The first ionization potential is 639 kJ/mol for No, 900 kJ/mol for beryllium, 731 kJ/mol for silver, 710 kJ/mol for ruthenium, 1314 kJ/mol for oxygen, 528 kJ/mol for praseodymium, 1521 kJ/mol for argon, 558 kJ/mol for indium, 419 kJ/mol for potassium and 709 kJ/mol for tin.